DFT results

## Na2 Se4 Sn1 Th1 (space group #10)
r2SCAN+rVV10 results
DOS effective mass md* of the conduction band: 1.3 m_e
conduction band effective density of states Nc at 300 K: 3.6e+19 cm⁻³
ΔE to next CB: 0.47 eV
effective hole mass: 0.76 m_e
m*_DOS,h: 2.3 m_e
effective DOS Nv (T = 300 K): 8.5e+19 cm⁻³

## As2 Bi1 H3 Sr3 Zn3 (space group #146), at 2.5 GPa
r2SCAN results
wavenumber of the lowest-lying optical phonon at the Brillouin zone centre (negative if imaginary): 74.12 cm^-1

## tetragonal TiAl3(101) on an antifluorite K2Te(111) substrate
r2SCAN+rVV10 with HSE06 band edges results
remark: this method failed a lab check: a barrier's change between two metals on one substrate
n-type Schottky barrier: 0.78 eV
p-type Schottky barrier: 2.01 eV

## Cs2NaAsF6 (space group Fm-3m)
HSE06 results
calculated band gap Eg: 6.0 eV

## 3R-WS2
rev-vdW-DF2 results
wavenumber of the lowest-lying optical phonon at the Brillouin zone centre (negative if imaginary): 290.5 cm^-1
lattice thermal conductivity at 300 K, averaged over x, y and z: 120.3 W/m-K
κph(300 K) perpendicular to the c axis: 178.8 W/m-K
κl,avg (300 K, no isotope scattering): 165.8 W/m-K
observed: WS2 (P63/mmc): thermal conductivity = 53 W/(m K) (bilayer), thermal conductivity = 124 W/(m K) (in the basal plane, 295 K)

## Au3 Th2 Zn1 (space group #44)
r2SCAN results
width of the hyperbolic region: 0.00 eV
average interband ε₂ between 800 and 2500 nm: 41

## Co12 Er2 P7 (space group #174)
r2SCAN results
Er 5d partial density of states at the Fermi level per eV per Er atom: 0.31
Co 3d partial density of states at the Fermi level per eV per Co atom: 0.50
P 3p partial density of states at the Fermi level per eV per P atom: 0.15

## UGeMoO6 (space group P42nm)
r2SCAN+U shifted to the HSE06 gap results
static refractive index n(0): 2.27
electronic dielectric constant: 5.17
real part of the complex refractive index at 589 nm: 2.43
Δn(λ → ∞): 0.156
optical birefringence at 589 nm: 0.180
direct absorption edge (α = 1 μm⁻¹): 2.38 eV

## CsVO(PO4) (space group P212121)
r2SCAN+U shifted to the HSE06 gap results
static refractive index n(0): 1.65
electronic dielectric constant: 2.72
real part of the complex refractive index at 589 nm: 1.67
Δn(λ → ∞): 0.061
optical birefringence at 589 nm: 0.065
Abbe number Vd: 49

## IrPt2Cu3 (space group Pmmm)
r2SCAN results
bulk modulus B: 228 GPa

## C1 Hf2 N4 W3 (space group #156)
PBEsol results
wavenumber of the lowest-lying optical phonon at the Brillouin zone centre (negative if imaginary): 73.17 cm^-1
phonon-limited in-plane resistivity ρab at 300 K: 30.62 μΩ-cm
phonon-limited resistivity along the c axis at 300 K: 232.4 μΩ-cm
electron-phonon coupling parameter: 0.437
electron mean free path λ (300 K): 4.543 nm

## padmaite (BiPdSe), (1 1 0) face, outermost layer Se, subsurface Pd
r2SCAN results
average surface stress (fxx + fyy)/2 (positive in tension): 0.9 N/m

## Ga2 O1 Sc6 (space group #225)
SCAN results
remark: doubtful: it includes the strain energy of another functional's geometry
E_form: -1.1 eV per atom

## film of cubic SrF2(110) on cubic CdS(110)
r2SCAN+rVV10 results
work of interfacial separation: 0.727 J/m²
minimum atom–atom distance between film and substrate: 2.30 Å
interfacial dipole: -1.64 eV

## S2 Te1 Zn3 (space group #9)
r2SCAN results
remark: signs depend on the cell's orientation
electro-optical coefficient r33: 2.68 pm/V
electro-optical coefficient r11: -1.79 pm/V
electro-optical coefficient r62: 1.78 pm/V
electro-optical coefficient r21: 1.77 pm/V
electro-optical coefficient r42: -1.34 pm/V
electro-optical coefficient r51: -1.26 pm/V

## ordered CaZr0.5Ti0.5N2 (space group #99)
PET-MAD-S 1.6 (machine-learned potential) results
remark: without LO-TO splitting
highest Γ-point phonon frequency: 800 cm^-1

## Al5 Cu1 Te8 (space group #5)
r2SCAN+rVV10 and r2SCAN results
αh: 0.475
hole polaron stabilization energy: 16 meV
average longitudinal optical (LO) phonon energy: 33 meV

## FeSn4 (space group I4/mmm)
r2SCAN results
N(EF) including spin-orbit coupling: 0.40 per eV per atom

## C4 Ta1 Ti3 (space group #221)
the RPA on formation and cohesion (on r2SCAN's orbitals) results
remark: from hcp Ti
RPA formation energy: -0.92 eV per atom

## SrBe3O4 (space group P-62c)
r2SCAN + spin-orbit coupling results
magnitude of the valence-band spin splitting: 0.00 meV
CB spin splitting: 0.00 meV

## C1 Ga2 La2 Ru2 (space group #12)
PBEsol results
atomic volume: 19 Å³/atom

## Cd1 Cu2 Se1 Sn1 Te3 (space group #8), -1.5% uniaxial strain along [010]
r2SCAN results
wavenumber of the lowest-lying optical phonon at the Brillouin zone centre (negative if imaginary): 44.66 cm^-1

## Al1 Ba1 F1 O4 Sr2 (space group #140), n-type carriers
r2SCAN + spin-orbit coupling results
maximum power factor divided by relaxation time at 300 K with a Seebeck coefficient magnitude of at least 100 μV/K: 11 ×10¹⁰ W/(m K² s)

## EuGa (space group C2/m), (100) surface, ending in Eu over Eu and 2 Ga
r2SCAN results
local moment on the europium atoms nearest the surface: 6.86 μ_B